r2SCAN+U shifted to the HSE06 gap run on monoclinic ZnNi2O4 (Cm, #8) finished: n(589 nm) at 15° from c = 2.98, refractive index along the b axis at 589 nm = 3.22, n (λ = 589 nm, E at 16° to a) = 3.40
r2SCAN run on trigonal TlMnAs3S6 (P31c, #159) (remark: without LO-TO splitting) finished: maximum zone-center phonon frequency (no LO-TO splitting) = 392 cm^-1
r2SCAN with HSE06 band edges run on Ca4Si2O7F2 (P21/c), interstitial F, in the growth that favours it most finished: E_f(q = +1, E_F = E_VBM) = 0.79 eV, E_f(q = 0, E_F = E_VBM) = 1.59 eV, E_f(q = -1, E_F = E_VBM) = 3.87 eV
r2SCAN+rVV10 run on monoclinic GaAl2Te3 (C2/m, #12) finished: Ga 4s orbital occupancy per atom = 1.2, mean energy of the filled gallium 4s states measured from the valence band edge = -6.17 eV, Ga 4p orbital occupancy per atom = 1.9, Al 3p orbital occupancy per atom = 1.9, Te 5s orbital occupancy per atom = 1.7, mean energy of the filled tellurium 5s states measured from the valence band edge = -11.17 eV
r2SCAN shifted to the HSE06 gap run on tetragonal RaReO4 (I4_1/a, #88) finished: computed optical absorption onset relative to E_g = 0.08 eV, threshold energy for direct absorption of 10 per micrometer = 5.71 eV, linear absorption coefficient (direct transitions, 589 nm) = 0.00 per μm, ideal solar cell efficiency for a 0.5 μm thick absorber with direct absorption only = 14.5 %
r2SCAN run on orthorhombic HgP2 (Pna2_1, #33) finished: (∂E_g/∂T)_V at room temperature = -0.43 meV/K, explicit (electron-phonon) part of the zero-point shift of E_g = -71 meV, electron-phonon renormalization of the band gap at room temperature (fixed lattice) = -163 meV
r2SCAN + spin-orbit coupling run on KAl2VO6 (C2/c) finished: r2SCAN+SOC band gap = 3.37 eV
HSE03 run on cubic barium disilicide (P4_332, #212), at 4.5 gigapascals finished: computed electronic band gap = 0.21 eV; vs lab value: BaSi2 (phase not stated) at ambient pressure: band gap 1.3 eV (approximate value)
r2SCAN+rVV10 run on triclinic AgH2Cl4 (P-1, #2) finished: energy above hull (E_hull) = 21 meV atom⁻¹, cohesion energy = 2.46 eV atom⁻¹, theoretical density = 2.87 g/cm³
a learned potential run on amorphous Si66La34 oxynitride with 6% N finished: mass per unit volume = 3.830 g/cm³, atom density = 68.155 atoms/nm³, average cation CN = 5.038
r2SCAN run on tetragonal GdMn2Si2(1 0 0) slab (I4/mmm, #139), 3.9 Å slab finished: γ_surf = 1.72 J/m²
DD-RSH-CAM run on monoclinic Cu2CdSiSeS3 (Cm, #8), In_Cd center finished: ε(0/+) − E_v = 2.09 eV, E_c − ε(0/+) = 0.58 eV, ε(-/0) − E_v = 2.22 eV, E_c − ε(-/0) = 0.44 eV
optB86b-vdW run on delta-erbium(III) sulfide (P2_1/m, #11) finished: volume = 22.8 Å3/atom; vs lab value: volume 22.95 Å³/atom (diffraction)
r2SCAN run on hexagonal Pt2Zn3Sn2 (P6_3/mmc, #194) finished: imaginary part of the interband dielectric function at 3 eV = 13, imaginary part of the interband dielectric function at 5 eV = 7.0
HSE06 run on Hf(S1−xSex)2 (x = 0.3705) (P-3m1, #164), statistically disordered mixed crystal finished: computed electronic band gap = 1.56 eV
r2SCAN+rVV10 run on KTiPSe5 (C2/m), (001) surface finished: γ_surf = 0.16 J/m²